Values from experiment

Experiments find that DyPdBi (F-43m, 12 atoms per cell, 300 K, powder X-ray diffraction) has a cell volume V of 292 Å³. Experiments find that Tc (hcp, A3, P63/mmc, 2 atoms per cell, 293 K) has a cell volume V of 28.53 Å³. Experiments find that NiSe (sederholmite, nickeline type, P63/mmc, 4 atoms per cell) has a cell volume V of 61.61 Å³. Experiments find that Mg2Ni (P6222, 18 atoms per cell) has a cell volume V of 310.5 Å³.